Computed values

[r²SCAN+rVV10] RbLiZnTe2 (space group I-4m2): density-of-states mass of conduction electrons = 0.21 m_0, electron effective density of states (Nc) at 300 K = 2.4e+18 per cm³, energy difference between the first and second conduction bands = 1.07 eV, effective mass of holes = 0.95 m_0, DOS effective mass m*_DOS (holes) = 7.5 m_0, N_V (300 K) = 5.1e+20 per cm³
[HSE06 hybrid DFT] tetragonal MgV2O4 (space group I4_1/a, #88): largest sphere-integrated V moment magnitude = 1.52 Bohr magnetons; vs observed: MgV2O4 (tetragonally distorted spinel, I-4m2): ordered moment = 0.47 μB (for V, neutron diffraction)
[r²SCAN+rVV10] rhombohedral Rb4Sc3UTe8 (space group R-3m, #166): m(U) = 2.74 Bohr magnetons
[r2SCAN meta-GGA] rhombohedral Nb6Zn7 (space group R-3m, #166), isolated P impurity (remark: it replaces Zn; with a chemical potential of -0.38 eV for the replaced atom): solution energy relative to the elemental solute = -1.36 eV
[r²SCAN+rVV10] B3 magnesium selenide: averaged Mg self-IFC = 100 N/m, averaged Se self-IFC = 113 N/m
[r2SCAN meta-GGA] K2Zn2Si8O19 (space group C2) (remark: signs depend on the cell's orientation): piezoelectric constant e34 = 0.06 C m⁻², piezoelectric constant e36 = 0.04 C m⁻²
[r²SCAN+rVV10 shifted to the HSE06 gap] rhombohedral ordered In0.5Al0.5As (space group R3m, #160): calculated optical absorption onset relative to E_g = 0.10 eV, direct-transition absorption onset at α = 10 × 10⁴ cm⁻¹ = 2.72 eV, absorption coefficient at 589 nm from direct transitions = 3.9 per μm, theoretical maximum power conversion efficiency of a 0.5 μm thick solar cell from direct absorption = 29.0 %
[r²SCAN shifted to the HSE06 gap] monoclinic Ca4YbO(BO3)3 (space group Cm, #8): n(589 nm) at 21° from c = 1.63, refractive index n_b at 589 nm = 1.64, n(589 nm) at 32° from the a axis = 1.65
[r²SCAN+rVV10] double perovskite Cs2AgAsCl6: ΔE(VB1–VB2) = 0.94 eV
[r2SCAN meta-GGA] tetragonal silica (SiO2) (space group I4/mmm, #139): atomic volume = 18.6 Å³/atom; vs observed: SiO2 (P3121): volume = 12.62 Å³/atom (diffraction)
[HSE06 with spin–orbit coupling] tetragonal potassium tetrafluoroaurate (KAuF4) (space group I4/mcm, #140), p-type transport (remark: The holes are so heavy that they may hop rather than move in bands, which the calculation assumes): peak thermoelectric power factor per relaxation time at 300 K = 18 ×10¹⁰ W/(m K² s), peak thermoelectric power factor per relaxation time at 600 K = 17 ×10¹⁰ W/(m K² s), peak thermoelectric power factor per relaxation time at 900 K = 14 ×10¹⁰ W/(m K² s)
[r2SCAN meta-GGA] LiSr2Pt4Si3 (space group P-4m2): orbital-resolved DOS at E_F for Sr 4d (eV⁻¹ per Sr atom) = 0.46, orbital-resolved DOS at E_F for Pt 5d (eV⁻¹ per Pt atom) = 0.36, orbital-resolved DOS at E_F for Si 3p (eV⁻¹ per Si atom) = 0.63